First-principles data

crystal & symmetry & case & functional & result & measured \\
\hline
Be2Al3B4 & P-3m1 & - & r2SCAN meta-GGA & volume 9.2 Å3/atom & - \\
2H-copper scandium oxide & P6$_3$/mmc, no. 194 & - & PET-OMAD-S (machine-learned potential) & lowest ω$_{opt}$(Γ) (< 0 if imaginary) 32.02 cm⁻¹ & - \\
dititanium nitride (Ti$_2$N) & P$\bar{3}$m1, no. 164 & - & r2SCAN meta-GGA & crystallographic density D$_x$ 4.93 g/cm³; atomization energy per atom 6.15 eV/atom; D(E$_F$) 0.754 per eV per atom & Ti2N (P42/mnm): density 4.913 g/cm³ (X-ray density) \\
VReB2 & P21/c & - & DFT (PBE) & net spin moment 0.00 Bohr magnetons per atom & - \\
Hg$_3$Sb$_2$OF$_6$ & C2, no. 5 & - & r2SCAN meta-GGA & crystallographic density D$_x$ 6.23 g/cm³; atomization energy per atom 2.92 eV/atom & - \\
NiGaSi$_2$ & P3m1, no. 156 & - & r²SCAN+rVV10, from the Fermi surface & average plasma frequency 4.43 eV & - \\
HfSSe & - & atomically thin sheet & DFT-LDA & calculated lowest direct band-gap energy E$_{dir}$ 1.431 eV & - \\
KGdS$_2$ & R$\bar{3}$m, no. 166 & - & DFT (PBE) & largest local moment 6.89 Bohr magnetons; J$_s$ 0.00 T; FM stabilisation energy against the most favourable competing order -5 meV per magnetic atom & - \\
NaAgBr$_2$ & P4/mmm, no. 123 & - & HSE06@PBE & calculated energy gap 2.26 eV & - \\
BiInSe$_3$ & R3m, no. 160 & atomically thin sheet, layer number N = 1 & PBEsol+D3(BJ) & calculated lowest direct band-gap energy E$_{dir}$ 1.432 eV & - \\
Rb$_2$Mn$_4$S$_5$ & C2/m, no. 12 & - & DFT (PBE) & net spin moment 0.00 Bohr magnetons per atom & - \\
BaIn2Pb2 & I4/mmm & - & DFT (PBEsol) & ΔH$_f$ -0.28 eV/atom & - \\
CdI2-type magnesium iodide & - & atomically thin sheet, 2 ML & r²SCAN+D3(BJ) & cleaving energy 0.19 J/m² & - \\
ordered ZnS$_{0.5}$Te$_{0.5}$ & P3m1, no. 156 & +3% equibiaxial strain in (0001), other strain components zero & HSE06@PBE & calculated lowest direct band-gap energy E$_{dir}$ 1.048 eV & - \\
rock-salt barium sulfide & Fm$\bar{3}$m, no. 225 & -0.75% isotropic strain within the (111) plane & RPBE & m$_h$* (harmonic average over directions) 0.617 m_e & - \\
zinc-blende boron phosphide & - & pressurized to 8 GPa & GFN1-xTB (tight binding) & volume 11.4 Å3/atom & BP (F-43m) at ambient pressure: volume 11.77 Å³/atom (diffraction) \\